| compound | space group | system | functional | result | measured |
|---|---|---|---|---|---|
| baddeleyite-type NbON | P21/c | - | GW (G₀W₀@r2SCAN) | calculated direct gap E_g^dir 2.66 eV; QP weight at the VBM 0.76; quasiparticle renormalization factor Z at the CBM 0.78; calculated E_g (with SOC) 2.49 eV; calculated direct band gap with SOC 2.66 eV | NbON (P21/c): band gap = 2.1 eV (film) |
| LaYS4 | P21 | - | HSE06 hybrid DFT | calculated direct gap E_g^dir 1.71 eV; calculated E_g (with SOC) 1.05 eV | - |
| Rb3La2CeTe6 | C2/m | - | HSE06 hybrid DFT | calculated direct gap E_g^dir 2.61 eV | - |
| Zn2GaF7 | P-1 | - | HSE06 hybrid DFT | calculated direct gap E_g^dir 6.64 eV; calculated E_g (with SOC) 6.60 eV | - |
| Cs2B12Cl12 | R-3 | - | r2SCAN meta-GGA | calculated direct gap E_g^dir 3.69 eV | - |
| ZnVF6 | P-1 | - | HSE06 hybrid DFT | calculated direct gap E_g^dir 3.27 eV | - |
| LiMgPO4 | Pnma | - | r2SCANh | calculated direct gap E_g^dir 7.47 eV | - |
| CsSb2 | C2/m | - | HSE06 hybrid DFT | calculated direct gap E_g^dir 0.62 eV; calculated E_g (with SOC) 0.32 eV; calculated direct band gap with SOC 0.56 eV | - |
| Sr3Si2P4 | C2/c | - | HSE06 hybrid DFT | calculated direct gap E_g^dir 1.78 eV; calculated E_g (with SOC) 1.56 eV | - |
| SeF4 | P212121 | - | HSE06 hybrid DFT | calculated direct gap E_g^dir 6.21 eV; calculated E_g (with SOC) 6.07 eV | - |
| Tl2PuBr6 | P21/c | - | r2SCAN+U | calculated direct gap E_g^dir 1.12 eV; calculated E_g (with SOC) 1.14 eV | - |
| Ag2CdSiSeS3 | Cm | - | HSE06 hybrid DFT | calculated direct gap E_g^dir 1.99 eV; theoretical density 4.74 g/cm^3; energy relative to competing phases 25 meV atom⁻¹ | - |
| Cr2F5 | C2/c | - | GW (G₀W₀@r2SCAN) | calculated direct gap E_g^dir 3.24 eV; calculated E_g (with SOC) 3.24 eV; QP weight at the VBM 0.67; quasiparticle renormalization factor Z at the CBM 0.70 | - |
| MnHfSnO6 | P42nm | - | HSE06 hybrid DFT | calculated direct gap E_g^dir 2.77 eV; calculated E_g (with SOC) 2.77 eV | - |
| FePtSb6 | C2/m | - | HSE06 hybrid DFT | calculated direct gap E_g^dir 0.52 eV; calculated E_g (with SOC) 0.47 eV; calculated direct band gap with SOC 0.53 eV | - |
| Cs4Ge(P2Se6)2 | Pca21 | geometry optimized at the r²SCAN+rVV10 level | HISS | calculated direct gap E_g^dir 2.44 eV | - |
| BaMo(PO4)2 | P-1 | - | GW (G₀W₀@r2SCAN) | calculated direct gap E_g^dir 2.39 eV; calculated E_g (with SOC) 2.29 eV; QP weight at the VBM 0.74; quasiparticle renormalization factor Z at the CBM 0.73 | - |
| LiBaBi | P63/mmc | - | HSE06 hybrid DFT | calculated direct gap E_g^dir 1.15 eV; calculated E_g (with SOC) 0.48 eV; calculated direct band gap with SOC 0.55 eV | - |
| Lu2O2(CO3) | Fmm2 | - | HSE06 hybrid DFT | calculated direct gap E_g^dir 5.92 eV; calculated E_g (with SOC) 5.84 eV | - |
| C13H12O6 | P21 | - | r2SCAN+rVV10 | calculated direct gap E_g^dir 4.18 eV | - |
| Pb2As2O7 | Imma | - | HSE06 hybrid DFT | calculated direct gap E_g^dir 2.47 eV | - |
| K2PdP2 | Cmcm | - | HSE06 hybrid DFT | calculated direct gap E_g^dir 2.06 eV; calculated E_g (with SOC) 1.85 eV; theoretical density 3.06 g/cm^3; energy relative to competing phases -100 meV atom⁻¹ | density = 3.142 g/cm³ (K2PdAs2 type, X-ray) |
| NaCo(CO3)(SO4) | P1 | - | r2SCAN+U | calculated direct gap E_g^dir 1.06 eV | - |
| Li4BiRhO6 | C2 | - | HSE06 hybrid DFT | calculated direct gap E_g^dir 2.48 eV; calculated E_g (with SOC) 2.25 eV; calculated direct band gap with SOC 2.48 eV | - |
| Cr3Al | R-3m | - | r2SCAN meta-GGA | calculated direct gap E_g^dir 0.82 eV | - |
| Sr2AsF | Pmmn | - | HSE06 hybrid DFT | calculated direct gap E_g^dir 1.31 eV | - |
| PbBi2Se4 | R-3m | - | HSE06 hybrid DFT | calculated direct gap E_g^dir 0.90 eV; calculated E_g (with SOC) 0.21 eV | band gap = 0.32 eV |
| CaSiF6 | Pn-3 | - | HSE06 hybrid DFT | calculated direct gap E_g^dir 9.96 eV | - |
| MgMn3TiO8 | C2/m | - | HSE06 hybrid DFT | calculated direct gap E_g^dir 2.41 eV | - |
| NaSbBr2Cl4 | P42/m | - | HSE06 hybrid DFT | calculated direct gap E_g^dir 2.84 eV; calculated E_g (with SOC) 2.74 eV; calculated direct band gap with SOC 2.79 eV | - |
| RaTa2O6 | Cmcm | - | HSE06 hybrid DFT | calculated direct gap E_g^dir 4.50 eV; calculated E_g (with SOC) 4.44 eV | - |
| AgCuGa2Se4 | I-4 | - | HSE06 hybrid DFT | calculated direct gap E_g^dir 1.31 eV; calculated E_g (with SOC) 1.28 eV | - |